Calculated properties

9R-BaRuO3 [R-3m]; SCAN (remark: without LO-TO splitting); highest zone-center phonon 641 cm-1 [experimental value: highest zone-centre phonon 625 cm⁻¹ (9-layer polytype, single crystal, 300 K, Raman scattering)]
IrB2 [Pmmn]; PET-MAD-S 1.6 (machine-learned potential) (remark: without LO-TO splitting); highest zone-center phonon 784 cm-1
TaZrTi2N4 (tantalum zirconium titanium nitride) [Pmm2]; PBEsol (remark: without LO-TO splitting); highest zone-center phonon 694 cm-1
HgZnTe2 [I-42d]; r2SCAN+rVV10 (remark: without LO-TO splitting); highest zone-center phonon 185 cm-1
KClF6 [R-3], +1.5% [11-20] uniaxial strain; PBEsol (remark: without LO-TO splitting); highest zone-center phonon 583 cm-1
L12 Ni3Co, (001) biaxial strain, ε = +1.6%; SOGGA (remark: without LO-TO splitting); highest zone-center phonon 295 cm-1
Ta-Rh-Cu compound TaRh2Cu [P4/mmm]; PBEsol (remark: without LO-TO splitting); highest zone-center phonon 236 cm-1
Cs2BaZn2Te4 [C2/m]; PBEsol (remark: without LO-TO splitting); highest zone-center phonon 193 cm-1